| crystal | symmetry | case | theory | result | measured |
|---|---|---|---|---|---|
| ZrNi$_2$Ir | #123 | - | r2SCAN meta-GGA | total magnetic moment per atom 0.11 μB per atom | - |
| KCu$_3$O$_4$ | #123 | temperature: 300 | PET-OMat, anharmonic (SCPH), on a structure that the potential relaxed and DFT didn't | static frequency of the softest supercell mode at room temperature from SCPH with an MLIP 23 cm-1; static frequency of the softest cell-doubling mode at room temperature (SCPH, machine-learned potential) 23 cm-1; σ^A (300 K, SCPH, MLIP, incl. zero-point motion) 0.28; vibrational contribution to the free energy at room temperature by SCPH with a machine-learned force field (MLFF) 11.1 meV per atom; onset temperature of phonon stability (SCPH, ML potential) 0.0 K; anharmonicity measure σ^A at room temperature without zero-point motion (SCPH, machine-learned potential) 0.27 | - |
| omega-titanium | - | - | DFT (PBEsol) | lowest ω$_{opt}$(Γ) (< 0 if imaginary) 139.1 cm-1; phonon resistivity ρ$_{ph}$ perpendicular to c at room temperature 50.82 uOhm cm; phonon-limited resistivity along the c axis at room temperature 50.18 uOhm cm; electron-phonon coupling constant λ 0.472; conduction-electron mean free path at room temperature 3.213 nm | Ti (P63/mmc): resistivity = 48 μΩ cm (single crystal, along c, 273 K); Ti (hcp, P63/mmc): electron–phonon coupling constant = 0.38; Ti (α, hexagonal close-packed, P63/mmc): resistivity = 45.35 μΩ cm (single crystal, in the basal plane, 298 K) |
| PtHg$_4$ | #229 | - | DFT (PBEsol) | electrical resistivity due to phonon scattering at room temperature along the least resistive direction 20.61 uOhm cm; resistivity anisotropy ρ$_{max}$/ρ$_{min}$ 1.00; phonon contribution to the electrical resistivity at 77 K (Ziman formula) 4.74 uOhm cm; phonon-limited (1/ρ)(dρ/dT) at room temperature 0.34 % per K; electron mean free time in the Drude model at room temperature 22.1 fs; PBEsol plasma energy 3.27 eV | - |
| NaAuTe | #62 | - | r2SCAN meta-GGA | high-frequency relative permittivity 6.42; frequency of the softest optical mode at the Brillouin-zone center 17 cm-1; maximum zone-center phonon frequency with LO-TO splitting 202 cm-1 | - |
| CrO (chromium monoxide) | #131 | - | r²SCAN+U | total magnetic moment per atom 0.00 μB per atom | - |
| VBr$_3$ (vanadium tribromide) | #2 | double counting: following, kelvin: 600 | PBEsol+DMFT at 600 K, paramagnetic | largest long-lived local moment along one axis in paramagnetic DMFT 2.1 μ_B | - |
| CrTiSiO5 | C2/c | transition: Néel | r²SCAN+U linear response, Monte Carlo | T_N (linear response) 202 K | - |
| ZrSiC$_2$ | #156 | - | TPSS | conduction-band effective mass 0.25 m0 | - |
| K$_2$Be$_3$S$_4$ | #72 | spin-restricted | DFT (PBE) | calculated E$_g$ (direct) 3.56 eV | - |
| alpha-quartz silicon dioxide | #152 | biaxially strained by -1.5% in the (0001) plane | PBE+D3 | volume per atom 11.8 Å^3/atom | unstrained SiO2 (P3221): volume = 12.55 Å³/atom (diffraction) |
| AgGaSiSe$_4$ | #82 | - | r2SCAN meta-GGA | volume per atom 25.0 Å^3/atom | - |
| Cu2WTe4 | I-42m | - | r2SCAN meta-GGA | total magnetic moment per atom 0.00 μB per atom | - |
| Cs$_4$RbBr$_5$ | #71 | - | HSEsol | calculated band-gap energy 5.43 eV | - |
| YCo$_3$B$_2$ | #191 | spin-restricted | r2SCAN meta-GGA | crystallographic density D$_x$ 7.46 g cm⁻³; cohesive energy 5.50 eV/atom; D(E$_F$) 0.55 per eV per atom | - |
| Mg$_3$SbAs | #156 | - | r2SCAN meta-GGA | crystallographic density D$_x$ 3.78 g cm⁻³; ΔE vs. competing phases 50 meV per atom; cohesive energy 2.72 eV/atom | - |
| SnWS$_4$ | #10 | pressure: 3 GPa | rev-vdW-DF2 | a 5.315 Å; cell parameter along the b axis 3.409 Å; c lattice constant 6.523 Å; crystallographic density D$_x$ 6.061 g cm⁻³; nearest-neighbor distance averaged over all atoms 2.435 Å; minimum first-shell distance around S 2.371 Å | - |
| LaRhO$_3$ (lanthanum rhodium oxide) | #62 | temperature: 300 | Boltzmann equation in r²SCAN | orientation-averaged phonon thermal conductivity at room temperature from r²SCAN Boltzmann transport calculations 6.11 W/mK | thermal conductivity = 1.5 W/(m K) (GdFeO3 type, polycrystal, 300 K) |
| Sr in 10 nm of Ga18In18N36 | - | - | VASP (PBE+U) | transition level referenced to the VBM 0.7751 eV; log₁₀ of the SRH-limited carrier lifetime -8.89 s; η$_{int}$ at 1000 A/cm² 7.46 % | - |
| PdTa$_2$S$_6$ | #12 | - | r²SCAN+rVV10 | crystallographic density D$_x$ 6.04 g cm⁻³; ΔE vs. competing phases 11 meV per atom; cohesive energy 5.37 eV/atom; D(E$_F$) 0.09 per eV per atom | - |
| Sc$_2$O$_2$ICl | #99 | - | HSE06 hybrid DFT | calculated E$_g$ (direct) 3.78 eV | - |
| Ga2AlN3 | Cmc21 | - | HSE06 hybrid DFT | heat of formation -0.88 eV/atom | - |
| wurtzite ZnO | P63mc | +2.25% biaxial strain in the (0001) plane, other dimensions held | PW91 | calculated band-gap energy 0.79 eV | unstrained ZnO (wurtzite, P63mc): band gap = 3.37 eV |
| Cs2MnVF6 | P-6m2 | - | r²SCAN+U | total magnetic moment per atom 0.00 μB per atom | - |
| NaTl-type LiCd | - | - | r2SCAN meta-GGA | heat of formation -0.26 eV/atom | - |
| Tl4ICl3 | Im-3m | - | r²SCAN+rVV10 | heat of formation -1.05 eV/atom | - |
| ScGaAlN3 | P3m1 | - | DFT (PBEsol) | calculated band-gap energy 1.27 eV | - |
| KInTe2 | I-42d | - | r²SCAN+rVV10 | heat of formation -0.81 eV/atom | - |
| Mn2PCl | P4mm | - | r²SCAN+rVV10 | maximum magnetic moment on an individual atom 4.05 μ_B; saturation magnetization 0.00 T; E(lowest non-FM order) − E(FM) -273 meV per magnetic atom | - |
| SnI$_2$ (tin diiodide) | #164 | - | HSE06 hybrid DFT | calculated band-gap energy 2.31 eV | SnI2 (C2/m): optical gap = 2.57 eV (the direct exciton band, at 13 K, by polarised reflectivity, on a single crystal) |
| Co2FeInSe4 | I212121 | - | r2SCAN meta-GGA | crystallographic density D$_x$ 5.41 g cm⁻³; cohesive energy 3.68 eV/atom; D(E$_F$) 0.463 per eV per atom | - |
| AlScSi$_2$O$_7$ | #5 | - | HSE06 hybrid DFT | calculated smallest direct gap 6.695 eV | - |